Computed values

Yb2CdS4 (space group Fd-3m)
functional: r²SCAN0
energy of formation: -1.97 eV per atom

IrPtAl2 (space group P4/mmm)
functional: DFT-HSE06
lowest optical phonon at the zone centre (negative if imaginary): 77.72 cm⁻¹

CaMg3(CO3)4 (space group R32), hole carriers
functional: HSE06+SOC
remark: The holes are so heavy that they may hop rather than move in bands, which the calculation assumes
Seebeck coefficient at 900 K (doping 1e+18 per cm³): 875 μV/K
Seebeck coefficient at 900 K (doping 1e+19 per cm³): 679 μV/K
Seebeck coefficient at 900 K (doping 1e+20 per cm³): 481 μV/K
Seebeck coefficient at 900 K (doping 1e+21 per cm³): 289 μV/K

orthorhombic CrB
functional: SevenNet-l3i5 (machine-learned potential)
volume: 8.4 Å³ per atom
observed: volume = 8.55 Å³/atom (diffraction)

TaVW14 (space group Cmmm)
functional: DFT-r2SCAN
colour CIELAB (L*): 79
colour CIELAB (a*): 1
colour CIELAB (b*): 3
colour CIELAB (C*): 3

tetragonal HgI2 (001)/cubic Rb2SnCl6 (100)
functional: r²SCAN+rVV10 with HSE06 band edges
valence offset (film less substrate): 0.524 eV
conduction offset (film less substrate): -1.48 eV

Rb2LiSb (space group Cmcm)
functional: r²SCAN+rVV10
volume: 38.6 Å³ per atom

BaSrCuS3 (space group Cmcm)
functional: r²SCAN+rVV10
plasma frequency: 1.40 eV
rms Fermi velocity: 1.80 ×10⁵ m/s
resistivity times mean free path: 46.9 ×10⁻¹⁶ Ω m²
lowest plasma frequency: 0.45 eV
highest plasma frequency: 2.21 eV
resistivity times mean free path along best axis: 19.4 ×10⁻¹⁶ Ω m²

RbNaS (space group P4/nmm)
functional: r²SCAN+rVV10
isochoric specific heat at 298 K: 0.509 J/(g K)

Hg3SSe2 (space group P3m1)
functional: DFT-r2SCAN
volume: 28.5 Å³ per atom

Ti4BeN2 (space group Cmcm)
functional: PBEsol+DMFT at 600 K with a fixed double counting, paramagnetic
paramagnet's gap by DMFT: 0.0 eV
mass enhancement by DMFT: 1.17
electronic heat capacity coefficient γ by DMFT, per formula unit: 7.4 mJ/(mol K²)
largest instantaneous local moment along one axis by DMFT: 1.60 μB
paramagnet's largest lasting local moment along one axis by DMFT: 0.12 μB

SrPbTe2 (space group P4/mmm)
functional: r²SCAN+rVV10
elastic constant (C11): 71.5 GPa
elastic constant (C12): 40.8 GPa
elastic constant (C13): 9.4 GPa
elastic constant (C33): 103 GPa
elastic constant (C44): 12.6 GPa
elastic constant (C66): 46.6 GPa

cubic Li2S (110)/tetragonal CuInS2 (110)
functional: r²SCAN+rVV10 with HSE06 band edges
valence offset (film less substrate): -1.30 eV
conduction offset (film less substrate): 1.84 eV

SrNi (space group P63/mmc)
functional: DFT-HSE06
energy of formation: 0.08 eV per atom

Ag2CuNiIn4 (space group P-6m2), 1/1 SL
functional: SOGGA
density of states within about 0.4 eV of the Fermi level: 0.408 states/eV per atom

SnTe2 (space group Pnnm)
functional: MACE-MPA-0 (machine-learned potential)
remark: doubtful: it relaxed to a cell whose proportions differ from the given one's by over 8%
volume: 37.4 Å³ per atom

ordered AlZr0.5Ti0.5 (space group P4mm)
functional: PET-OMAD-S (machine-learned potential)
lowest optical phonon at the zone centre (negative if imaginary): 129.2 cm⁻¹

fenaksite (KNaFeSi4O10)
functional: r²SCAN+U
distance to the next valence band of its spin: 0.20 eV
distance to the valence top of the other spin: 1.21 eV

KTl(SeH)2 (space group I4/m)
functional: DFT-r2SCAN
volume: 23.3 Å³ per atom

CaLa2Pd4As4 (space group Pmmm)
functional: DFT-r2SCAN
states at the Fermi level per eV per atom of its element (Ca 3d): 0.20
states at the Fermi level per eV per atom of its element (La 5d): 0.42
states at the Fermi level per eV per atom of its element (La 4f): 0.046
states at the Fermi level per eV per atom of its element (Pd 4d): 0.095
states at the Fermi level per eV per atom of its element (As 4s): 0.010
states at the Fermi level per eV per atom of its element (As 4p): 0.14

CoGa2 (space group Fddd)
functional: DFT-r2SCAN
permittivity at 633 nm (ε1): 4.2
permittivity at 633 nm (ε2): 11

Ag3SO4F (space group P-43m)
functional: TPSS
mean electron mass: 0.44 electron masses

ordered Ge0.125Si0.875O2 (space group P3121)
functional: DFT-r2SCAN
energy above hull: 13 meV/atom
cohesive energy: 6.28 eV/atom
density: 2.86 g/cm³

BaAg2Ga3 (space group Cmcm)
functional: DFT-r2SCAN
volume: 21.9 Å³ per atom